Calculated properties

HSE06+D3 predicts that W2TiS5Te (Cm) has an atomic volume of 20 Å^3/atom. r2SCAN gives tetragonal RhPdZn6 (P4/mmm) a bulk elastic modulus of 140 GPa. r2SCAN+U gives monoclinic HfVO4 (P2/c) an electric field gradient V_zz at Hf of -16.1 ×10²¹ V/m², an electric field gradient asymmetry η at the hafnium nucleus of 0.73, a magnitude of the Hf quadrupole coupling constant of 1309 MHz, a position of the highest-frequency peak in the hafnium NQR spectrum of 265 MHz, an electric field gradient V_zz at V of 4.73 ×10²¹ V/m² and an electric field gradient asymmetry η at the vanadium nucleus of 0.49. AM05 predicts that Tl2S (R3) has an atomic volume of 30 Å^3/atom. In experiments on Tl2S (R3), the volume is 28.91 Å³/atom (diffraction). r2SCAN+rVV10 predicts that monoclinic Ta3TeBr7 (Cm) has an E_hull of 0.0 meV atom⁻¹, a cohesive energy E_c of 4.41 eV per atom, a ρ of 6.83 g/cm³ and a formation energy per atom including spin-orbit coupling of -0.964 eV per atom. HSE06 gives triclinic CsMn2PdBr8 (P-1) a largest sphere-integrated Mn moment magnitude of 4.36 μ_B, a largest sphere-integrated Pd moment magnitude of 0.50 μ_B and a largest sphere-integrated Br moment magnitude of 0.11 μ_B. r2SCAN+rVV10 with HSE06 band edges gives P63/mmc MoS2(0001) on P63mc BeO(0001)A a valence band discontinuity ΔE_v (positive if higher in the film) of 1.75 eV and a conduction band discontinuity ΔE_c (positive if higher in the film) of -6.40 eV. r2SCAN gives orthorhombic NbPt4 (Imma) an interband contribution to ε_2 at 3 eV of 29 and an interband contribution to ε_2 at 5 eV of 8.2. HSE06 predicts that tetragonal Mg2CdZnTe4 (P-4m2) (remark: doubtful: it includes the strain energy of another functional's geometry) has a heat of formation of -0.8 eV per atom. r2SCAN predicts that Mg4Rh7As6 (Im-3m) has an interband contribution to ε_2 at 0.5 eV of 43, an interband contribution to ε_2 at 0.75 eV of 36, an interband contribution to ε_2 at 1 eV of 17, an interband contribution to ε_2 at 1.25 eV of 14, an interband contribution to ε_2 at 1.5 eV of 22 and an interband contribution to ε_2 at 2 eV of 24. r2SCAN with HSE06 band edges predicts that Be(B) in monoclinic Sr3B2S6 (C2/c) has an emission FWHM at room temperature for electron capture in charge state 0 of 0.54 eV. r2SCAN gives N(i)× in tetragonal PdNiGe (P4/nmm) (24-atom cell, from the pure elements) a formation energy of 3.9 eV. r2SCAN+rVV10 predicts that Sr4SnSbO (Cmcm) has an electric field gradient V_zz at Sn of 12.9 ×10²¹ V/m², an electric field gradient asymmetry η at the tin nucleus of 0.45, an electric field gradient V_zz at Sb of -1.60 ×10²¹ V/m², an electric field gradient asymmetry η at the antimony nucleus of 1, a magnitude of the Sb quadrupole coupling constant of 21.0 MHz and a position of the highest-frequency peak in the antimony NQR spectrum of 5.55 MHz. SCAN predicts that LaIr2 (Fd-3m) has an atomic volume of 19 Å^3/atom. Experiment gives it a volume of 18.92 Å³/atom (diffraction). r2SCAN+U+rVV10 predicts that K3CrBr6 (P21/c) has a saturation magnetic polarisation J_s of 0.11 T. r2SCAN+rVV10 with HSE06 band edges predicts that Ba(K) in monoclinic K2ThSeS2 (C2/m) (site 2d at 0 0.5 0.5) (remark: further charges may be stable) has an unpaired-electron count n_unp at a net charge of +1 of 0.00 and an unpaired-electron count n_unp at a net charge of 0 of 1. r2SCAN gives monoclinic CdSO4·H2O (P2_1/c) an ε_s of 7. r2SCAN predicts that monoclinic Ca2PtAlO6 (P2_1/c) has a net magnetic moment μ of 0.0 μB/atom. PBEsol+D3 gives tetragonal BeSe (P4/nmm) (-1% uniaxial strain along [100]) a calculated VBM–CBM gap of 4.2 eV. When unstrained BeSe (F-43m) is measured, the band gap is 4.2 eV. r2SCAN+rVV10 with HSE06 band edges predicts that Ni(Bi) in monoclinic Bi2Se3 (C2/m) (site 4i at 0.02 0 0.29) has a zero-phonon energy for electron capture at a centre of charge 0 of 0.43 eV, a relaxation energy E_rel (electron capture, initial charge 0) of 0.39 eV, an average vibrational quantum for electron capture by a centre of charge 0 of 16 meV, a S (Huang–Rhys, lower bound) for e⁻ capture at q = 0 of 24.8 and a configuration-coordinate crossing-point barrier for electron capture by the 0 charge state of 0.00 eV. r2SCAN predicts that Rh6ZnAl5 (Cmmm) has an average Bader volume per Rh atom of 20.5 Å^3, an average Bader volume per Zn atom of 10.3 Å^3 and an average Bader volume per Al atom of 5.0 Å^3. r2SCAN predicts that orthorhombic ScZr2Ni (Cmcm) has an electric field gradient V_zz at Sc of 1.58 ×10²¹ V/m², an electric field gradient asymmetry η at the scandium nucleus of 0.21, a magnitude of the Sc quadrupole coupling constant of 8.43 MHz, a position of the highest-frequency peak in the scandium NQR spectrum of 1.80 MHz, an electric field gradient V_zz at Zr of 4.87 ×10²¹ V/m² and an electric field gradient asymmetry η at the zirconium nucleus of 0.75. r2SCAN gives triclinic Lu2Cu(SO4)2(TeO3)2 (P-1) a minimum S–O interatomic distance of 1.46 Å, a minimum Te–O interatomic distance of 1.88 Å, a minimum Cu–O interatomic distance of 1.95 Å and a minimum Lu–O interatomic distance of 2.21 Å. HSE06 predicts that triclinic Ca2CrF8 (P-1) has a calculated minimum direct band gap of 3.16 eV. r2SCAN predicts that triclinic Tm2Cu(SO4)2(TeO3)2 (P-1) has a bulk elastic modulus of 62 GPa. r2SCAN predicts that Y5AgAl2 (I4/mcm) has a N_4d(E_F) of Y in states/(eV·Y atom) of 0.90, a N_4d(E_F) of Ag in states/(eV·Ag atom) of 0.030 and a N_3p(E_F) of Al in states/(eV·Al atom) of 0.26. r2SCAN predicts that the (001) surface of BaAu2O4 (I41/a) (ending in half a plane of Au over 2 O) has an outward shift δz of outer Au atoms with respect to mid-slab of -0.86 Å. Boltzmann equation in r2SCAN gives monoclinic K2LiAsO4 (P2_1/c) (temperature: 300) a r2SCAN BTE lattice thermal conductivity at room temperature, averaged over x, y and z of 0.86 W/(m·K), a lowest directional κ_L at room temperature (r2SCAN, phonon BTE) of 0.71 W/(m·K), a highest-to-lowest directional ratio of lattice thermal conductivity κ_l at room temperature obtained by solving the BTE with r2SCAN force constants of 1.35, a mean fractional phonon linewidth at room temperature from r²SCAN Boltzmann transport calculations of 6.30 % and a wave-like tunneling fraction of the lattice thermal conductivity at room temperature from the Boltzmann transport equation with r2SCAN of 45.00 %. r2SCAN+rVV10 predicts that triclinic C6H14O2S2 (P-1) has a bulk elastic modulus of 13 GPa. PBEsol predicts that tetragonal Hg3In6P5S4 (I-4m2) has an atomic volume of 26 Å^3/atom. r2SCAN predicts that Hf2TaNi9 (P4/mmm) has a σ_abs/V for a small spherical nanoparticle in water at λ = 400–700 nm of 7.4 μm²/μm³ and a σ_abs/V for a small spherical nanoparticle in water at λ = 700–1350 nm of 1.8 μm²/μm³. r2SCAN gives monoclinic LiH3As2O7 (C2/m) a minimum H–O interatomic distance of 0.98 Å, a minimum As–O interatomic distance of 1.63 Å and a minimum Li–O interatomic distance of 1.98 Å.